Simulation summary

According to r2SCAN, Sc6Se2S (P21/c, no. 14) has a bulk modulus of 76 GPa.

At the r2SCAN+rVV10 level, C4H7N5O (P-1, no. 2) shows a bulk modulus of 20 GPa.

At the r2SCAN level, lithium niobate-type magnesium titanium trioxide shows a bulk modulus of 176 GPa. Experiment gives MgTiO3 (R-3) a bulk modulus of 161 GPa (single crystal, high-pressure single-crystal X-ray diffraction).

At the HSE06 level, Cu3VZr2 (R-3m, no. 166) shows a bulk modulus of 105 GPa.

At the r2SCAN level, Ni2HoB2 (C2/c, no. 15) shows a bulk modulus of 177 GPa.

At the PBEsol level, Zn3LaSi (P4mm, no. 99) shows a bulk modulus of 87 GPa.

According to HSE06, ZrTiPt2Si2 (P-4m2) has a bulk modulus of 178 GPa.

At the r2SCAN level, TaAu3Te4 (P-43m, no. 215) shows a bulk modulus of 30 GPa.